Calculated properties

Task: estimate the AM05 result for tetragonal LaVO4 in I41/amd, #141.
Answer: volume 15.2 Å³ per atom
When LaVO4 (P21/c) is measured, the volume is 13.91 Å³/atom (diffraction).